KSi3O2N3 (space group R3) by HSE06 => calculated minimum vertical gap between the valence and conduction bands 6.05 eV
alpha-PtO2 (space group P-3m1), sheet, 4 layers thick by PET-OMat-S+D3(BJ) (machine-learned potential) => cleavage energy 0.48 J m-2
Ti8MoIr (space group P4/n) by r²SCAN => magnetization M 0.00 μB per atom
Pt3Tl4 (space group R-3m) by r²SCAN => magnetization M 0.00 μB per atom
MgCo6Si6 (space group P6/mmm) by PBE => magnetization M 0.00 μB per atom
IO2 (space group P2_1/c), scheme: MBD, parts: layers by HSE06+TS (on r2SCAN+rVV10's structures) => HSE06+TS exfoliation energy 23.8 meV Å⁻²
ScCdInO4 (space group R3m), -1% isotropic strain within the (11-20) plane by PBEsol => mean atomic volume 13.6 Å³ per atom
PbF2 (space group P4/nmm) by PBE => magnetization M 0.00 μB per atom
LaMg2 (space group Fd-3m), on the lattice of LaAl2 by PBEsol => mean density of states in a window of roughly ±0.2 eV centred on EF 0.662 states/eV per atom, unscreened plasma energy averaged over polarisation directions 4.212 eV, (ρλ)_avg over directions 13.46 10⁻¹⁶ Ω m²
CdAs2 (space group I4_122), at p = 0.5 GPa by PBE (remark: doubtful: the gap is so narrow that the bands may be crossed or inverted) => calculated Eg 0.14 eV; vs experimental value: CdAs2 (tetragonal, I4122) at ambient pressure: band gap = 1.0 eV
KMg2F5 (space group P-62m) by r²SCAN => crystal density 2.73 g/cm3, decomposition energy ΔEd (compound minus competing phases) 127 meV per atom, cohesive energy 4.63 eV per atom
WGeSi (space group I4mm) by SevenNet-l3i5 (machine-learned potential) => E_f -0.15 eV per atom
A15 Nb3Al (space group Pm-3n) by r²SCAN => mean atomic volume 17.4 Å³ per atom
MnAl2Te4 (space group I-4) by r2SCAN+rVV10 => crystal density 4.67 g/cm3, decomposition energy ΔEd (compound minus competing phases) -15 meV per atom, cohesive energy 3.54 eV per atom
γ-TiCu, biaxially strained by -3.6% in the (110) plane, cell otherwise fixed by r²SCAN => mean density of states in a window of roughly ±0.2 eV centred on EF 0.525 states/eV per atom, average band velocity magnitude at EF 4.241 10⁵ m/s, strain energy 43.62 meV per atom, half-trace of the in-plane stress tensor (compression negative) -15.10 GPa
YSCl (space group Pmmn) by G0W0@r2SCAN (with r2SCAN's spin-orbit coupling added) => calculated min. direct gap (G0W0, incl. SOC) 4.76 eV, calculated minimum direct gap minus fundamental gap from G0W0 with spin-orbit coupling 0.00 eV
NaLiHg2Bi2 (space group P-4m2) by PET-OMAD, quasi-harmonic to first order, on a structure that the potential relaxed and DFT didn't => direction-averaged linear CTE at 300 K (MLIP) 23.8 ppm/°C, average Grüneisen parameter at 300 K from a machine-learning potential 1.86, thermal pressure coefficient at 300 K from a machine-learning potential 2.77 MPa/K, linear thermal expansion coefficient along the a axis at 300 K from a machine-learning potential 24.4 ppm/°C, b-axis CTE at 300 K (ML potential) 24.4 ppm/°C, linear thermal expansion coefficient αc at 300 K calculated with a machine learning interatomic potential 22.6 ppm/°C
VBr3 (space group C2/c) by HSE06 => redshift of the HSE06 gap Eg upon FM alignment of the moments 0.31 eV, FM-state bandgap (HSE06) 2.22 eV
Rb2LiLuCl6 (space group Fm-3m) by PBE => crystal density 3.35 g/cm3, decomposition energy ΔEd (compound minus competing phases) 5 meV per atom, cohesive energy 3.72 eV per atom
GaGe2Br4F3 (space group P-6m2) by HSE06 => calculated minimum vertical gap between the valence and conduction bands 0.61 eV
L12 TiPd3 by PBEsol => average band velocity magnitude at EF 2.544 10⁵ m/s, unscreened plasma energy averaged over polarisation directions 2.628 eV, (ρλ)_avg over directions 31.71 10⁻¹⁶ Ω m²
rock-salt NaCl(001) surface (space group Fm-3m), slab thickness = 5.6 Å by HSE06@PBE => calculated Eg 6.38 eV; vs experimental value: bulk NaCl (Fm-3m): band gap = 9.0 eV
hexagonal La2O3 (space group P-3m1) by r²SCAN => bulk modulus 122 GPa; vs experimental value: bulk modulus = 113 GPa (A-type hexagonal)
Zn3In2S6 (space group P3m1) by PBE => E_f -0.64 eV per atom